| crystal | symmetry | system | method | remark | result | experiment |
|---|---|---|---|---|---|---|
| B4Sb3P | P-43m | - | DFT (PBE) | - | mixing energy relative to BP and BSb in the F-43m structure 92.81 meV/atom | - |
| MgCdCl2Br2 | Cm | two-dimensional (2D) nanosheet, 3L | PET-OMAD-S+D3(BJ) (machine-learned potential) | - | cleavage energy 0.31 J/m2 | - |
| NaIn5Se5S3 | R3m | - | r²SCAN+rVV10 | - | volume 25.0 Å3/atom | - |
| NaLaAsI | P4/mmm | - | r2SCAN meta-GGA | - | Hill shear modulus 25.75 GPa; Young's modulus E in the Hill approximation 64.50 GPa; single-crystal elastic constant C11 95.86 GPa; single-crystal elastic constant C12 44.81 GPa | - |
| YZnON | P3m1 | - | r2SCAN meta-GGA | - | total magnetic moment per atom 0.00 μB per atom | - |
| NiIn2O4 | I4/mmm | - | HSE06 hybrid DFT | - | largest single-site spin moment (m_max) 1.586 μB | - |
| Mg2TaN3 | C2/m | - | mBJ | - | calculated difference between the lowest direct gap and the fundamental band gap in mBJ 0.29 eV | - |
| CrCl2 | Pnnm | - | r²SCAN+rVV10 | - | total magnetic moment per atom 0.00 μB per atom | - |
| Si(SeO3)2 | Pa-3 | - | r2SCAN meta-GGA | - | volume 12.2 Å3/atom | - |
| RbNaBr2 | P4/mmm | - | HSE06@PBE | - | calculated E_gap 4.86 eV | - |
| NaTh4Co4 | Pmmn | - | r²SCAN+rVV10 | - | mass per unit volume 9.99 g/cm^3; E_coh 5.29 eV/atom; total DOS at the Fermi energy 0.658 per eV per atom | - |
| SrCo3Ru3As4 | P-6m2 | - | DFT (PBE) | - | total magnetic moment per atom 0.00 μB per atom | - |
| cubic BAs | F-43m | P = 9 GPa | DFT (PBE) | - | incompressibility 168 GPa | BAs (zinc blende, F-43m) at ambient pressure: bulk modulus = 148 GPa |
| hcp Ag | P63/mmc | (10-10) slab, film thickness 12.3 Å | revPBE | doubtful: it includes the strain energy of another functional's geometry | γ_surf 0.62 J/m2 | Ag (Fm-3m): mean surface energy = 1.13 J/m² |
| LiSn | P2/m | - | r²SCAN, from the optical spectrum | - | Drude plasma frequency 6.58 eV | - |
| claudetite (As2O3) | P21/c | sheet, 1 layer | MACE-MPA-0+D3(BJ) (machine-learned potential) | - | cleavage energy 0.43 J/m2 | - |